Measured properties

| composition | unit cell volume [Å³], lab-measured |
|---|---|
| CaH12Cl2O6 (P321, Z = 1, diffraction) | 212.4 |
| Cu (Fm-3m, 4 atoms per cell, 180 K, diffraction) | 45.96 |
| C7ClF4N (Pca21, 52 atoms per cell, 180 K, X-ray diffraction) | 736.7 |
| Tl3VS4 (I-43m, 16 atoms per cell) | 423.6 |
| CaAl4 (BaAl4 type, I4/mmm, Z = 2) | 210.7 |
| NiTe2 (cadmium iodide, P-3m1, 3 atoms per cell, 357 K, X-ray diffraction) | 68.81 |
| C (rhombohedral graphite, R-3m, 6 atoms per cell, hexagonal axes, X-ray diffraction) | 52.73 |
| Tm (α, P63/mmc, 2 atoms per cell, 298 K) | 60.19 |
| K2S (Fm-3m, Z = 4, diffraction) | 406.4 |
| VRu (P4/mmm, 2 atoms per cell, polycrystal, X-ray diffraction) | 27.09 |
| Lu (P63/mmc, 2 atoms per cell, 293 K) | 58.35 |
| NaLaSe2 (NaFeO2 type, R-3m, hexagonal axes, Z = 3) | 340.4 |
| CrF3 (VF3 type, R-3c, hexagonal axes, 24 atoms per cell) | 284.9 |
| Cs2UAs2O9 (Pmmn, 56 atoms per cell, 293 K, diffraction) | 1068 |
| TlNd3N (cubic antiperovskite, Pm-3m, Z = 1) | 121.8 |
| Sm2O3 (A-type, P-3m1, Z = 1, Zr-stabilised, not pure Sm2O3) | 73.42 |